Calculated properties

* URh3Be2 in P6/mmm, No. 191: GGA-PBE largest atomic magnetic moment 1.90 Bohr magnetons, magnetization 0.27 T, modulus of the electron spin polarization P(E$_{F}$) 57 %, E(lowest non-FM order) − E(FM) 16 meV per magnetic atom
* 2H-SiC in P63mc: GGA-PBE average volume per atom 10.5 Å^3/atom; vs measured: volume = 10.34 Å³/atom (diffraction)
* In$_{3}$Al$_{2}$P$_{4}$As (11$\bar{2}$0) surface in R3m, film thickness 4.0 Å: DFT-LDA surface ionization energy 5.75 eV
* MnHfO$_{3}$ in Cmcm: r2SCAN+U calculated density 8.65 g/cm³
* Li2PtH6 in Fm-3m: r2SCAN meta-GGA E$_{b}$ (hydrogenic donor) 51.69 meV, effective donor Bohr radius a$_{D}$ 11.4 Å, effective static dielectric constant seen by a point charge 12.3
* HfFe3 in R-3m: PET-OMat-S (machine-learned potential) lowest optical phonon frequency at Γ (imaginary shown as negative) 58.10 cm⁻¹
* AlAs (aluminum arsenide), +1.6% axial strain along [001] at fixed cross-section: GW (G0W0@PBE) calculated minimum direct band gap 2.784 eV; vs measured: unstrained AlAs (zincblende, F-43m): smallest direct gap = 3.1 eV (low temperature)
* Sr$_{3}$Pd$_{2}$O$_{7}$ in I4/mmm: r2SCAN meta-GGA largest atomic magnetic moment 0.12 Bohr magnetons, magnetization 0.01 T, modulus of the electron spin polarization P(E$_{F}$) 0.0 %, E(lowest non-FM order) − E(FM) 4 meV per magnetic atom
* Sr2Pd in I4/mcm: a learned potential, on a structure that the potential relaxed and DFT didn't MLIP-relaxed volume (no DFT relaxation) 32.78 Å^3/atom, MLIP formation energy (MLIP-relaxed structure, no DFT relaxation) -0.389 eV atom⁻¹, MLP-predicted formation energy with respect to competing phases for a structure relaxed by the MLP only, without DFT 62 meV per atom
* Li$_{6}$Pt$_{2}$Sn in P6/mmm: r2SCAN meta-GGA calculated density 6.97 g/cm³, energy above the convex hull of competing phases -1 meV per atom, crystal binding energy relative to isolated atoms 3.22 eV atom⁻¹, electronic density of states at the Fermi level N(E$_{F}$) 0.23 per eV per atom
* Na$_{2}$RhO$_{3}$ in C2/m, double counting: following, kelvin: 600: PBEsol+DMFT at 600 K, paramagnetic DMFT bandgap E$_{g}$ in the PM phase 0.0 eV, m*/m$_{band}$ (DMFT) 1.8, Sommerfeld parameter γ per f.u. in dynamical mean-field theory (DMFT) 30.1 mJ/(mol K²), largest long-lived local moment of the paramagnet along a single axis from dynamical mean-field theory 0.6 Bohr magnetons, maximum instantaneous local moment along a single axis (DMFT) 1.39 Bohr magnetons
* SrAl2SnO6 in Imm2: PBE+U hole conductivity effective mass (directional harmonic mean) 1.332 mₑ
* Cs2AgAuCl6 in I4/mmm: GGA-PBE calculated density 4.05 g/cm³, energy above the convex hull of competing phases -20 meV per atom, crystal binding energy relative to isolated atoms 2.70 eV atom⁻¹
* TiPdAl in P6$_{3}$/mmc: r2SCAN meta-GGA G-modulus 48 GPa
* KNa2Ag3Sb2 in R-3m, temperature: 600, bands: hse06, doping: 20: Boltzmann transport at a constant relaxation time (r2SCAN's bands fitted to HSE06's, with spin-orbit coupling) thermopower at 600 K for electron doping of 10²⁰ cm⁻³ within the constant scattering time approximation -183 μV/K, transport effective mass of electrons for n = 10²⁰ cm⁻³ at 600 K 0.30 mₑ, complexity factor (n-type, 10²⁰ carriers/cm³, 600 K) 5.1, n-type PF_max (600 K, τ = 10 fs) 37.5 μW/(cm K²), maximum n-type power factor along the best axis at 600 K (τ = 10 fs) 50.4 μW/(cm K²), n-type PF_best/PF_worst at 600 K and the optimal doping for the best axis 4.3
* Zn2(AsO4)(OH) in Pnnm: r2SCAN+rVV10 calculated density 4.51 g/cm³, energy above the convex hull of competing phases -14 meV per atom, crystal binding energy relative to isolated atoms 4.08 eV atom⁻¹; vs measured: density = 4.475 g/cm³ (single crystal, 288 K)
* B$_{2}$AlP$_{2}$As in P3m1: MACE-MPA-0 (machine-learned potential) (remark: doubtful: it relaxed to a cell whose proportions differ from the given one's by over 8%) isotropic shear modulus μ (Hill approximation) 30.74 GPa, Hill-averaged Young's modulus 82.94 GPa, elastic tensor component C$_{11}$ 151.7 GPa, elastic tensor component C$_{12}$ 53.08 GPa, elastic tensor component C$_{13}$ 75.46 GPa, elastic tensor component C$_{33}$ 114.1 GPa
* AgHgGaSe$_{3}$ in Cc: r2SCAN+rVV10 hole effective mass in the heaviest direction 2.23 mₑ, energy separation between the highest and second-highest valence bands at the VBM k-point 0.06 eV, minimum CB to CB+1 separation ΔE$_{min}$ around the CBM 1.17 eV, minimum splitting between the top two valence bands near the VBM 0.00 eV
* IrAs in F-43m: r2SCAN+rVV10 net magnetization 0.00 μB/atom
* Mg$_{2}$Ir in I4/mmm: r2SCAN meta-GGA calculated density 8.08 g/cm³, crystal binding energy relative to isolated atoms 3.87 eV atom⁻¹, electronic density of states at the Fermi level N(E$_{F}$) 0.28 per eV per atom
* MgPtSi in F$\bar{4}$3m, wavelength: 633, thickness: 10: GGA-PBEsol lowest plasma energy E$_{p}$ over electric-field directions 7.47 eV, second-highest principal plasma energy divided by the highest 1, reflectance (633 nm) 84 %, −Re(ε)/Im(ε) at a wavelength of 633 nm 2.94, lightness index L* 89, a* -4
* Nb$_{5}$Rh$_{3}$ in P$\bar{4}$m2: GGA-PBE net magnetization 0.00 μB/atom
* NaMgP in P6$_{3}$mc, +2.25% biaxial (0001) strain at constant perpendicular cell length: r2SCAN meta-GGA calculated bandgap energy 1.44 eV
* pyrochlore lanthanum hafnate in Fd$\bar{3}$m: r2SCANh average volume per atom 14.2 Å^3/atom
* Cs$_{3}$CdCl$_{5}$ in I4/mcm: r2SCAN+rVV10 E$_{form}$ -2.05 eV atom⁻¹
* D022 titanium trialuminide in I4/mmm, under 9 GPa pressure: WC electronic DOS in a window of about ±0.2 eV centered on the Fermi energy 0.407 states/eV per atom, average v$_{F}$ 4.772 10⁵ m/s
* rhombohedral arsenic tritelluride, temperature: 600, doping: 20: scattering in proportion to the density of states in r2SCAN with spin-orbit coupling n-type Seebeck coefficient S (n = 10²⁰ cm⁻³, T = 600 K, scattering rate ∝ DOS) -11 μV/K, Seebeck coefficient at 600 K and a hole concentration of 10²⁰ cm⁻³ (scattering rate proportional to the DOS) 24 μV/K
* CsLiI$_{2}$ in Cmc2$_{1}$: r2SCAN+rVV10 calculated density 4.14 g/cm³, energy above the convex hull of competing phases 4 meV per atom, crystal binding energy relative to isolated atoms 2.91 eV atom⁻¹
* CdZn2 in Fd-3m: r2SCAN meta-GGA E$_{form}$ 0.04 eV atom⁻¹
* MnTi$_{2}$Cl$_{6}$ in P$\bar{3}$1m: r2SCAN+U+rVV10 (remark: the magnetic order is undecided) net magnetization 0.00 μB/atom
* LiCuGa$_{2}$Te$_{4}$ in I$\bar{4}$2m: r2SCAN+rVV10 calculated bandgap energy 0.51 eV
* (SBr$_{2}$)(POBr$_{3}$) in P$\bar{1}$: r2SCAN+D4 average volume per atom 30.2 Å^3/atom